r2SCAN with spin–orbit coupling predicts that 2H-AgInO2 (remark: The undoped crystal's own electrons and holes change the coefficient by 10 μV/K or more up to 10¹⁸ per cm³ at 600 K and up to 10¹⁹ at 900 K, and the second set's often at heavier doping and lower temperature too. Those values, of which some even have their sign reversed, hang on the gap, and on giving electrons and holes the same relaxation time. r2SCAN usually makes a gap too narrow. HSE06 gives these bands a gap of 1.64 eV) has a undoped Seebeck coefficient (600 K) of -370 μV/K and a undoped Seebeck coefficient (900 K) of -231 μV/K. r2SCAN+rVV10 gives amorphous Sn0.66Hf0.18In0.16O1.92 (remark: a learned potential made the glass) a mean Born charge (Hf) of 4.85 e, a mean Born charge (In) of 3.38 e, a mean Born charge (O) of -2.17 e and a mean Born charge (Sn) of 4.16 e. r2SCAN gives Sc2NiS (Cmcm) a root-mean-square Fermi velocity of 3.05 10⁵ m/s, a plasma frequency along a of 3.73 eV, a plasma frequency along b of 1.54 eV and a plasma frequency along c of 4.01 eV. When VO(PO4) (phase not stated) is measured, the formation enthalpy is -1658.5 kJ/mol (298 K). r2SCANh predicts that VO(PO4) (Cmcm) has a formation energy of -2.36 eV per atom. r2SCAN predicts that CaYZnAl (P4mm) has a wavelength (dip in reflectance) of 690 nm and a reflectance (dip in reflectance) of 50 %. PBEsol, of the electrons alone, at long wavelengths gives HfGe2O6 (P-31m) a refractive index of 2.129 and a birefringence of 0.014. r2SCAN+U+rVV10 and HSE06 gives Rb3Mn2Cl7 (I4/mmm) a strongest infrared line of 255 cm-1, a strongest infrared line's intensity of 586 km/mol, a total infrared intensity of 1838 km/mol and a highest polar longitudinal frequency of 294 cm-1. r2SCAN+U gives Na4Fe2RuOsO12 (P-1) a shear modulus of 73 GPa and a Young's modulus of 183 GPa. Boltzmann equation in PET-MAD, on a structure that the potential relaxed and DFT didn't predicts that BaSr3OTe3 (P4/nmm) (temperature: 300) has a mean lattice thermal conductivity at 300 K by the Boltzmann equation in a learned potential of 2.65 W/(m K), a lattice thermal conductivity in its best direction at 300 K by the Boltzmann equation in a learned potential of 3.57 W/(m K), a lattice thermal conductivity in its worst direction at 300 K by the Boltzmann equation in a learned potential of 0.83 W/(m K), a ratio of the best direction's lattice thermal conductivity to the worst's at 300 K by the Boltzmann equation in a learned potential of 4.32, a mean lattice thermal conductivity with one isotope of each element at 300 K by the Boltzmann equation in a learned potential of 2.68 W/(m K) and a mean width of the phonons, as a share of their frequency, at 300 K by the Boltzmann equation in a learned potential of 2.58 %. LDA gives Heusler Ru2MnGe (remark: in its own antiferromagnetic order) a magnetic moment of 0.00 μB per atom. r2SCAN gives ScZr11 (P6/mmm) a states at the Fermi level per eV per atom of its element (Sc 3d) of 0.54 and a states at the Fermi level per eV per atom of its element (Zr 4d) of 0.78. r2SCAN+U gives a (001)-oriented Mn2CrSbO6 surface (P2_1/c) (top layer a half-occupied layer of Mn2O2, then 2 O) an outer atoms move out from slab middle (Mn) of -0.21 Å and an outer atoms move out from slab middle (O) of -0.02 Å. r2SCAN+rVV10 gives ordered AgI0.25Br0.75 (I-42m) a hole mass (in the ab plane) of 1.1 m_e and a hole mass (along c) of 1.1 m_e. r2SCAN+rVV10 predicts that Ba2BiS3 (Immm) has a formation energy of -1.71 eV per atom. PBEsol gives a (100)-oriented ordered Mg0.6Hg0.4Se surface (I-4m2) (6.4 Å thick film) a surface ionization energy of 5.25 eV. In the lab, K2Mo3O10 (C2/c) shows a volume of 16.02 Å³/atom (diffraction). r2SCAN predicts that K2Mo3O10 (C2/c) has a volume of 16.3 Å³ per atom. r2SCAN+rVV10 predicts that NbOI2Cl (C2) has an electrons per atom (filled shells, Cl 3p) of 5.4 and a band centre from the valence band top (filled shells, Cl 3p) of -3.23 eV. r2SCAN gives Pd7Ga3 (C2/m) a mean phonon frequency (Pd) of 134 cm-1 and a mean phonon frequency (Ga) of 156 cm-1. r2SCAN+rVV10 gives CsBiGeTe3 (P2_1/m) a formation energy of -0.51 eV per atom. r2SCAN predicts that LaZn9Al2 (I4_1/amd) has a quadrupole coupling size (Al) of 4.71 MHz and a highest NQR line (Al) of 1.30 MHz. PBEsol predicts that Pb substituting for Bi in Ba2SnBiO6 (Fm-3m) (1 in 4) has a density of states within about 0.4 eV of the Fermi level of 0.088 states/eV per atom. r2SCAN+rVV10 predicts that the (001) surface of Sr4BiNTe (P4/nmm) has a surface energy of 0.36 J/m². r2SCAN+rVV10 shifted to the HSE06 gap gives cubic perovskite RbGeI3 a refractive index at long wavelengths of 3.12, an electronic permittivity of 9.74, a refractive index at 589 nm of 3.31, an onset of direct absorption at 1 per μm of 0.69 eV, a calculated onset above band gap of 0.06 eV and an onset of direct absorption at 10 per μm of 1.53 eV. r2SCAN predicts that TiTaCr (Cmcm) has a formation energy of 0.06 eV per atom.